Simulation summary

formula  space group  functional  result  lab value
La4AgIn3  P4/mmm, #123  DFT-r2SCAN  main component Vzz of the EFG tensor at Ag 2.55 ×10²¹ V/m²; Ag quadrupolar asymmetry parameter ηQ 0.00  -
V12CuGe3  Pmmm, #47  DFT-r2SCAN  modulus of rigidity 82 GPa; modulus of elasticity 209 GPa  -
La2MoO6  I-42m, #121  r2SCANh  calculated E_gap 4.71 eV  band gap 3.65 eV (powder, absorption edge from reflection spectrum)
Cs2ThI2Br4  I4/mmm, #139  r2SCAN+rVV10  E_hull 7 meV per atom; E_coh per atom 3.79 eV atom⁻¹; volumetric mass density 4.77 g/cc; ΔHf (incl. SOC) -1.925 eV atom⁻¹  -